{"formula": "BaBe2(BO3)2", "sg": "C2/m", "xc": "diffusion Monte Carlo on cohesion (with LDA's fixed nodes)", "atomisation energy per atom calculated with diffusion QMC [eV per atom]": 6.43}
{"formula": "Al5RuW2", "sg": "P4/mmm", "xc": "MACE-MPA-0 (machine-learned potential)", "stiffness matrix element C11 [GPa]": 206.4, "stiffness matrix element C12 [GPa]": 209.8, "stiffness matrix element C13 [GPa]": 122.3, "stiffness matrix element C33 [GPa]": 273.6, "stiffness matrix element C44 [GPa]": 79.18}
{"formula": "InTa3", "sg": "Pm-3n", "xc": "DFT-PBE", "calculated band gap E_g [eV]": 0.00}
{"formula": "InAl3P4", "sg": "I-42m", "xc": "SCAN", "calculated band gap E_g [eV]": 2.00}
{"formula": "In2CuNaS4", "sg": "I-4", "xc": "PET-OMAD, quasi-harmonic to first order (on a structure that the potential relaxed and DFT didn't)", "average linear thermal expansion coefficient at room temperature (machine-learning potential) [×10⁻⁶ K⁻¹]": 7.6, "MLIP-predicted mean CLTE, 300 K to 1000 K [×10⁻⁶ K⁻¹]": 8.5, "thermodynamic Grüneisen parameter at room temperature computed with a machine-learned interatomic potential": 0.72, "axial thermal expansivity along a at room temperature using a machine-learned force field [×10⁻⁶ K⁻¹]": 14.1, "MLIP-predicted axial thermal expansion coefficient α_b at room temperature [×10⁻⁶ K⁻¹]": 14.1, "thermal expansion coefficient along the c axis at room temperature from a machine-learned potential [×10⁻⁶ K⁻¹]": -5.5}
{"formula": "MgAl2S4", "sg": "I-42d", "experimental value": "MgAl2S4 (Pnma): optical gap 4.33 eV (at 13 K, by optical absorption, on a single crystal)", "xc": "DFT (r2SCAN)", "calculated minimum direct band gap [eV]": 3.10}
{"formula": "MgCdSSe", "sg": "R3m", "xc": "MACE-MPA-0 (machine-learned potential)", "formation energy per atom [eV per atom]": -0.98}
{"formula": "NiYSb", "sg": "F-43m", "case": "+1.5% strain applied along the [001] axis", "experimental value": "unstrained NiYSb (F-43m): thermal conductivity 2.3 W/(m K) (300 K, lattice part)", "xc": "DFT-PBEsol", "frequency of the lowest Γ-point optical mode (negative values denote imaginary frequencies) [cm-1]": 164.3, "average lattice thermal conductivity at room temperature [W/mK]": 8.929, "lattice thermal conductivity κ_⊥ (normal to c) at room temperature [W/mK]": 9.168, "lattice thermal conductivity κ_L along c at room temperature [W/mK]": 8.452, "lattice thermal conductivity (κ_xx + κ_yy + κ_zz)/3 at room temperature with one isotope per element [W/mK]": 9.150}